Measured properties

- GeO2 (tetragonal, P42/mnm, 6 atoms per cell): cell volume (experimental) 55.43 Å³, or 9.24 Å³ per atom
- GeH6C5NCl3 (P21/c, Z = 4, 143 K, diffraction): cell volume (experimental) 915.8 Å³, or 14.31 Å³ per atom
- CsW2O6 (Fd-3m, 72 atoms per cell, single crystal, 250 K, synchrotron single-crystal X-ray diffraction): cell volume (experimental) 1099 Å³, or 15.27 Å³ per atom
- LiSn4Ir (I4/mcm, Z = 4, diffraction): cell volume (experimental) 488.4 Å³, or 20.35 Å³ per atom
- (PbO)3(H2O) (tetragonal, P-421c, 36 atoms per cell, X-ray powder diffraction): cell volume (experimental) 597.3 Å³, or 16.59 Å³ per atom
- Li3NdBi2 (P-3m1, Z = 1, single crystal, 200 K, single-crystal X-ray diffraction): cell volume (experimental) 139.6 Å³, or 23.26 Å³ per atom
- ThCl4 (I41/amd, Z = 4, diffraction): cell volume (experimental) 537.6 Å³, or 26.88 Å³ per atom
- SrSe (Fm-3m, Z = 4): cell volume (experimental) 242.6 Å³, or 30.33 Å³ per atom
- RhGe1.5Se1.5 (alloy, trigonal, R-3, hexagonal axes, 96 atoms per cell): cell volume (experimental) 1867 Å³, or 19.45 Å³ per atom
- MoC (WC type, P-6m2, 2 atoms per cell, 298 K): cell volume (experimental) 20.43 Å³, or 10.22 Å³ per atom
- SrB2S4 (R-3, hexagonal axes, Z = 9, diffraction): cell volume (experimental) 1381 Å³, or 21.93 Å³ per atom
- Y2Ir2O7 (Fd-3m, Z = 8, 295 K, powder X-ray diffraction): cell volume (experimental) 1052 Å³, or 11.95 Å³ per atom
- Na2ZnH4Se2O10 (P-1, Z = 1, diffraction): cell volume (experimental) 207.4 Å³, or 10.91 Å³ per atom
- SrCuSe2O6 (C2/c, Z = 4, diffraction): cell volume (experimental) 610.2 Å³, or 15.26 Å³ per atom
- MoC (Fm-3m, Fm-3m, 8 atoms per cell, 298 K): cell volume (experimental) 78.02 Å³, or 9.75 Å³ per atom
- Li (Fm-3m, 4 atoms per cell, compiled diffraction value): cell volume (experimental) 85.42 Å³, or 21.35 Å³ per atom
- CaSeO4 (I41/a, Z = 4, single crystal, single-crystal X-ray diffraction): cell volume (experimental) 298.3 Å³, or 12.43 Å³ per atom
- Nb3Br8 (β, R-3m, hexagonal axes, Z = 6): cell volume (experimental) 1692 Å³, or 25.64 Å³ per atom
- Pu (Fm-3m, 4 atoms per cell, diffraction): cell volume (experimental) 99.56 Å³, or 24.89 Å³ per atom
- Co3S4 (D7_2, Fd-3m, Z = 8): cell volume (experimental) 839.9 Å³, or 15.00 Å³ per atom
- In3Ru (P42/mnm, Z = 4, powder X-ray diffraction): cell volume (experimental) 354.1 Å³, or 22.13 Å³ per atom
- PrMn2O5 (Pbam, Z = 4, diffraction): cell volume (experimental) 371 Å³, or 11.60 Å³ per atom
- GdBi (NaCl type, Fm-3m, 8 atoms per cell): cell volume (experimental) 251.3 Å³, or 31.42 Å³ per atom
- K2SmF5 (Pna21, Z = 4, diffraction): cell volume (experimental) 536.9 Å³, or 16.78 Å³ per atom
- ErNi4B (P6/mmm, Z = 2, 295 K, powder XRD): cell volume (experimental) 147.5 Å³, or 12.29 Å³ per atom
- FeH9C5Br4N2 (P21, Z = 2, 298 K, diffraction): cell volume (experimental) 655 Å³, or 15.59 Å³ per atom
- BaO (Fm-3m, 8 atoms per cell): cell volume (experimental) 169.9 Å³, or 21.24 Å³ per atom
- Al (Fm-3m, 4 atoms per cell): cell volume (experimental) 66.01 Å³, or 16.50 Å³ per atom
- Co4N (Pm-3m, 5 atoms per cell): cell volume (experimental) 52.23 Å³, or 10.45 Å³ per atom
- Rb2Hf3OF12 (R-3m, hexagonal axes, Z = 6, diffraction): cell volume (experimental) 1530 Å³, or 14.17 Å³ per atom
- VO2 (rutile, P42/mnm, 6 atoms per cell, metallic phase, above 340 K transition): cell volume (experimental) 59.15 Å³, or 9.86 Å³ per atom
- RhAs3 (skutterudite, Im-3, 32 atoms per cell, 298 K): cell volume (experimental) 601.8 Å³, or 18.81 Å³ per atom